Calculated properties

Crystal & Space group & Case & Functional & Result & measured \\
\hline
orthorhombic V$_2$CaO$_5$ & Cmcm & - & r2SCAN+rVV10 & formation energy -2.87 eV per atom & - \\
cubic MoYF$_6$ & Fm$\bar{3}$m & - & DFT (r2SCAN) & formation energy -3.48 eV per atom & - \\
KAg3O2 & Ima2 & temperature: 300 & Boltzmann equation in PET-MAD, on a structure that the potential relaxed and DFT didn't & share of the lattice thermal conductivity that is tunnelling between modes at 300 K by the Boltzmann equation in a learned potential 14 %; share of the heat-carrying phonons' scattering that is by four-phonon collisions at 300 K by the Boltzmann equation in a learned potential 21 %; free path beyond which half of the heat is carried at 300 K by the Boltzmann equation in a learned potential 6.1 nm & - \\
monoclinic sodium trifluoroberyllate & P2$_1$ & - & r2SCAN+rVV10 & theoretical least direct gap 8.15 eV & - \\
cubic MnYb$_2$Se$_4$ & Fd$\bar{3}$m & - & DFT (r2SCAN) & density 6.33 g/cm³; energy above competing phases 76 meV/atom; cohesive energy 4.06 eV/atom; states at Fermi level 0.96 per eV per atom & - \\
InAlS3 & Cc & - & HSE06+D3 & theoretical band gap 2.79 eV & - \\
LiMnF4 & P21/c & - & DFT (r2SCAN) & density 3.51 g/cm³; energy above competing phases -15 meV/atom; cohesive energy 4.37 eV/atom & - \\
HgV2O6 & C2/m & - & r2SCAN+rVV10 & volume 12.0 Å³ per atom & HgV2O6 (Pbca): volume = 11.81 Å³/atom (diffraction) \\
orthorhombic bismuth oxysulfide & Pnnm & - & optB86b-vdW & formation energy -1.09 eV per atom & - \\
Na3AuS2 & R-3c & - & hybrid DFT (HSE06) & theoretical least direct gap 3.98 eV & - \\
monoclinic Ni$_9$O$_8$F$_2$ & C2/m & - & r2SCAN+U & density 6.29 g/cm³; energy above competing phases 34 meV/atom & - \\
rhombohedral SnLa$_2$I$_2$ & R$\bar{3}$m & - & r2SCAN+rVV10 & exfoliation energy 11.9 meV/Å² & - \\